With r2SCAN+U, we obtain for KCuCrF$_6$ (P2$_1$/c) a mean atomic volume of 13.4 Å3/atom. Experiment gives it a volume of 13.50 Å³/atom (diffraction).
Calculations on the (11-1) surface plane of Ca$_2$V$_2$O$_7$(O$_2$) (C2/c) (top layer Ca, then 2 O, from the bulk band edges) with r²SCAN yield a surface electron affinity χ of 3.36 eV.
With r2SCAN+rVV10, we obtain for Ba$_2$ZnHfSe$_5$ (Cmc2$_1$) a closest Zn–Se contact distance of 2.37 Å, a closest Hf–Se contact distance of 2.59 Å and a closest Ba–Se contact distance of 3.16 Å.
With BEEF-vdW, we obtain for FeB-type TiSi (Pnma) a DOS within ~0.4 eV of E$_F$ of 0.423 states/eV per atom.
Calculations on V2O (P21/c) with r²SCAN yield a magnetic moment of 0.00 μB/atom.
With r²SCAN, we obtain for ordered Zr$_2$Ta$_{0.5}$Nb$_{0.5}$N$_3$ (P-62m) a mean atomic volume of 12.7 Å3/atom.
With r²SCAN, we obtain for Ca$_3$In$_2$Ga$_2$ (C2/m) a density of states at the Fermi energy of 0.34 per eV per atom.
With HSE, we obtain for Cu$_2$V$_2$O$_7$ (C2/m) a maximum magnitude of the atomic-sphere moment μ(Cu) of 0.75 μ_B. When Cu2V2O7 (Fdd2) is measured, the ordered moment is 0.84 μB (for Cu, 5 K, neutron powder diffraction).
With HSE, we obtain for Ti$_2$O(PO$_4$)$_2$·H$_2$O (P2$_1$) a calculated band gap of 4.67 eV.
Calculations on Cu$_7$Fe (I4/mmm) with GGA-PBEsol yield a ΔH$_f$ of 0.11 eV per atom.
Calculations on GeS (P6$_3$mc) with r2SCAN+rVV10 yield an exfoliation energy normalised by in-plane area of 16.1 meV Å⁻², a layer exfoliation energy (ΔE$_{exf}$) of 84 meV per atom, an electrostatic potential step across the monolayer of 0.53 eV and a geometric thickness of one layer (without vdW radii) of 1.34 Å.
Calculations on Ti$_2$CoPt (P4/mmm) with r²SCAN yield a magnetic moment at the Ti site of -0.39 μ_B, a magnetic moment at the Co site of 1.39 μ_B and a magnetic moment at the Pt site of -0.10 μ_B.
With r²SCAN, we obtain for BaTi3Nb4O17 (Cmcm) a band-gap shift per unit pressure of 3.2 meV/GPa, a calculated volume deformation potential of the band gap a$_V$ of -0.48 eV, a calculated volume deformation potential of the minimum direct band gap of -1.03 eV and a hydrostatic bulk modulus of 149 GPa.
Calculations on CuMn$_2$O$_6$ (P-31m) with r2SCAN+U+rVV10 yield a closest Mn–O contact distance of 1.90 Å and a closest Cu–O contact distance of 1.92 Å.
With r2SCAN+U, we obtain for MgMnP$_2$O$_7$ (P-1) a modulus of rigidity (G) of 32.0 GPa, a Young's modulus of elasticity of 78.4 GPa, a Poisson's ratio (μ) of 0.22, a density of 3.34 g/cm^3, a hydrostatic bulk modulus of 19.2 GPa and a universal anisotropy index A^U of 13.
Calculations on Ba$_8$Rh$_3$Ag$_2$ (C2/m) with r²SCAN yield a ΔH$_f$ of -0.19 eV per atom.